{"formula": "NiTiAl₂", "sg": "P3m1, trigonal", "xc": "HSE", "incompressibility [GPa]": 117}
{"formula": "Ge0.875Sn0.125/Si0.25Ge0.625Sn0.125 on Ge0.9Sn0.1(001)", "xc": "HSE06 + SOC", "CBO (Si₀.₂₅Ge₀.₆₂₅Sn₀.₁₂₅ relative to Ge₀.₈₇₅Sn₀.₁₂₅) [eV]": 0.260, "VBO (Ge₀.₈₇₅Sn₀.₁₂₅ relative to Si₀.₂₅Ge₀.₆₂₅Sn₀.₁₂₅) [eV]": 0.177, "calculated bandgap of Ge₀.₈₇₅Sn₀.₁₂₅ [eV]": 0.280, "calculated bandgap of Si₀.₂₅Ge₀.₆₂₅Sn₀.₁₂₅ [eV]": 0.718}
{"formula": "Mn₁.₂₅V₃.₇₅SiB₂", "sg": "I4/mcm, tetragonal", "case": "random mixed crystal", "xc": "r²SCAN", "ΔH_mix [meV/atom]": 14.1, "ΔH_mix/[x(1 − x)] [eV per shared site]": 0.120, "net spin magnetization [Bohr magnetons per atom]": 0.23, "mass density [g/cm^3]": 5.94, "(V − V_Vegard)/V_Vegard [%]": -0.1}
{"formula": "La₆ZnSe₅", "sg": "C2/m, monoclinic", "xc": "HSE", "calculated electronic band gap [eV]": 0.0}
{"formula": "LaYAuSi₃", "sg": "Fmmm, orthorhombic", "xc": "r²SCAN", "Drude plasma energy ħΩ_p [eV]": 2.51, "r.m.s. Fermi speed [×10⁵ m/s]": 4.04, "figure of merit ρ_0λ [×10⁻¹⁶ Ω m²]": 34.4, "ħω_p,min [eV]": 2.26, "maximum plasma frequency [eV]": 2.76, "ρλ product along the best axis [×10⁻¹⁶ Ω m²]": 28.9}
{"formula": "HgBe₃S₂Se₂", "sg": "Pmm2, orthorhombic", "case": "+1.6% biaxial strain in the (001) plane", "xc": "r²SCAN", "remark": "without LO-TO splitting", "highest-frequency Γ mode without LO–TO splitting [cm⁻¹]": 582}
{"formula": "TiNb₂C₃", "sg": "C2/m, monoclinic", "xc": "r²SCAN", "incompressibility [GPa]": 296}
{"formula": "Sc₅ZrC₄", "sg": "C2/m, monoclinic", "xc": "r²SCAN", "atomic volume [Å^3/atom]": 16}
{"formula": "Ta₃NbN₂", "sg": "P3m1, trigonal", "xc": "r²SCAN", "N(E) within ~0.2 eV of E_F [states/eV per atom]": 0.422, "orientationally averaged unscreened plasma frequency [eV]": 6.074, "ħω_p,ab [eV]": 5.570, "Drude ħω_p (c-axis component) [eV]": 6.973, "directionally averaged resistivity–mean free path product [10⁻¹⁶ Ω m²]": 10.14, "resistivity–mean free path product in the basal plane [10⁻¹⁶ Ω m²]": 11.67}
{"formula": "Cs3UNp2Se6", "sg": "C2/m", "xc": "r2SCAN+rVV10", "average net Bader charge per Cs atom [e]": 0.77, "average net Bader charge per U atom [e]": 1.86, "average net Bader charge per Np atom [e]": 1.79, "average net Bader charge per Se atom [e]": -1.29}
{"formula": "ZrTa₃C₄", "sg": "I4/mmm, tetragonal", "xc": "r²SCAN", "main component V_zz of the EFG tensor at Zr [×10²¹ V/m²]": 2.72, "EFG asymmetry parameter η at the Zr site": 0.00, "magnitude of C_Q(Zr) [MHz]": 11.6, "highest Zr NQR frequency [MHz]": 3.48}
{"formula": "Ag4ZnIn", "sg": "C2/m", "xc": "r²SCAN", "stiffness coefficient c11 [GPa]": 159, "stiffness coefficient c12 [GPa]": 48.9, "stiffness coefficient c13 [GPa]": 70.9, "stiffness coefficient c22 [GPa]": 151, "stiffness coefficient c23 [GPa]": 84.6, "stiffness coefficient c33 [GPa]": 120}
{"formula": "InAlS₃", "sg": "Cmc2₁, orthorhombic", "case": "p-type conduction", "xc": "HSE06 + SOC", "thermoelectric power (TEP) at 600 K with doping of 1e+18 per cubic centimetre [uV/K]": 752, "thermoelectric power (TEP) at 600 K with doping of 1e+19 per cubic centimetre [uV/K]": 554, "thermoelectric power (TEP) at 600 K with doping of 1e+20 per cubic centimetre [uV/K]": 357, "thermoelectric power (TEP) at 600 K with doping of 1e+21 per cubic centimetre [uV/K]": 173}
{"formula": "I4/mcm Mo5Si3(100) on I41/amd Zr9S2(001)", "xc": "r2SCAN+rVV10", "interfacial work of separation [J/m2]": 4.13, "shortest film–substrate distance [Å]": 2.62, "contact potential difference V_CPD [eV]": 0.540}
{"formula": "Cu12GaGe3", "sg": "P4/mmm", "xc": "r²SCAN", "Cu 3d contribution to N(E_F) in states per eV per Cu atom": 0.10, "Ga 4s contribution to N(E_F) in states per eV per Ga atom": 0.083, "Ga 4p contribution to N(E_F) in states per eV per Ga atom": 0.38, "Ge 4s contribution to N(E_F) in states per eV per Ge atom": 0.081, "Ge 4p contribution to N(E_F) in states per eV per Ge atom": 0.48}
{"formula": "KNaSeO₃", "sg": "P3̄m1, trigonal", "xc": "r²SCAN", "E above hull [meV/atom]": 0.0, "cohesive energy per atom [eV/atom]": 3.76, "mass density [g/cm^3]": 3.33}
{"formula": "C₁₀H₈Cl₂Cu₂N₂", "sg": "P1̄, triclinic", "xc": "r2SCAN+rVV10", "E above hull [meV/atom]": 243, "cohesive energy per atom [eV/atom]": 4.95, "mass density [g/cm^3]": 2.21}
{"formula": "ErFe2Ge2", "sg": "I4/mmm", "xc": "r²SCAN", "main component V_zz of the EFG tensor at Fe [×10²¹ V/m²]": -0.07, "EFG asymmetry parameter η at the Fe site": 0.00, "main component V_zz of the EFG tensor at Ge [×10²¹ V/m²]": 6.14, "EFG asymmetry parameter η at the Ge site": 0.00, "magnitude of C_Q(Ge) [MHz]": 29.1, "highest Ge NQR frequency [MHz]": 4.85}
{"formula": "Rb4B9Se9", "sg": "P-1", "xc": "r²SCAN", "atomic volume [Å^3/atom]": 25, "experiment": "volume = 24.84 Å³/atom (diffraction)"}
{"formula": "Y2Si2O7", "sg": "P21/m", "case": "(010) surface, ending in half a plane of Y over 2 O, from the bulk band edges", "xc": "HSE", "surface ionization potential [eV]": 6.2}
{"formula": "wurtzite aluminum nitride", "sg": "P6₃mc, hexagonal", "case": "magnesium on the aluminum site paired with oxygen on the nitrogen site", "xc": "HSE", "total magnetisation (charge state +1) [μ_B]": 1, "total magnetisation (charge state 0) [μ_B]": 0}
{"formula": "TaW2S4Se2", "sg": "P3m1", "case": "+0.75% biaxial strain in the (0001) plane", "xc": "r2SCAN+D3(BJ)", "lattice strain perpendicular to the (0001) planes [%]": -0.232}
{"formula": "Ba₄AsTe₂Cl", "sg": "P2/m, monoclinic", "xc": "r2SCAN+rVV10", "closest Ba–As contact distance [Å]": 3.25, "closest Ba–Cl contact distance [Å]": 3.35, "closest Ba–Te contact distance [Å]": 3.42}
{"formula": "In₇Al", "sg": "Fm3̄m, cubic", "case": "magnesium on the indium site (next to 12 In), 1 in 28", "xc": "HSE", "remark": "doubtful", "N(E) within ~0.4 eV of E_F [states/eV per atom]": 0.510}
{"formula": "BaScPt₂Ga₂", "sg": "P3̄m1, trigonal", "xc": "r²SCAN", "absorption cross section per unit volume of a small sphere in water from 400 to 700 nm [μm²/μm³]": 21, "absorption cross section per unit volume of a small sphere in water from 700 to 1350 nm [μm²/μm³]": 5.2}
{"formula": "Ag2CdSiSeS3", "sg": "Cm", "xc": "an optimally tuned hybrid (PBE-based)", "tuned amount of Fock exchange in the short range [%]": 28.7, "spatial spread of the Wannier orbital on which the hybrid functional is tuned [Å²]": 2.03}
{"formula": "Zr₅Sn₃N", "sg": "P6₃/mcm, hexagonal", "xc": "r²SCAN", "ħΩ_p [eV]": 2.5, "Fermi-surface rms of the electron group velocity [×10⁶ m/s]": 0.30, "sum of the spin-up and spin-down DOS at the Fermi energy [per eV per atom]": 0.51, "electron-phonon coupling parameter λ_ep": 0.44, "λ_tr": 0.45, "phonon energy at which the cumulative transport electron-phonon coupling reaches half its total [meV]": 14}
{"formula": "MgZr₃N₄", "sg": "I4/mmm, tetragonal", "case": "Fe as a dilute alloying solute", "xc": "r²SCAN", "solution energy of Fe [eV]": 0.79, "heat of solution of iron at its solubility limit [eV]": 0.79, "lattice volume change per dissolved iron atom [Å^3]": -0.7}
{"formula": "Sr₃SnBr₄F₄", "sg": "P4mm, tetragonal", "xc": "HSE", "calculated E_g (direct) [eV]": 4.29, "calculated fundamental gap including spin–orbit effects [eV]": 3.74, "calculated SOC-corrected minimum direct gap [eV]": 4.21}
{"formula": "Mg₆GeO₈", "sg": "Fm3̄m, cubic", "xc": "r²SCAN", "a [Å]": 8.386, "mass density [g/cm^3]": 3.901, "average nearest-neighbor distance [Å]": 2.008, "average distance from Mg to its 6 nearest neighbors [Å]": 2.102}
{"formula": "La2OS2", "sg": "Cmc21", "case": "at 600 K", "xc": "r²SCAN", "median v_g of heat-carrying phonons along the direction of lowest κ [km s⁻¹]": 1.9, "median relaxation time of heat-carrying phonons along the lowest-κ direction [ps]": 5.0}
{"formula": "gallium vanadate", "sg": "Cmcm, orthorhombic", "case": "(112) face", "xc": "r2SCAN+U+rVV10", "surface ionization potential [eV]": 8.1}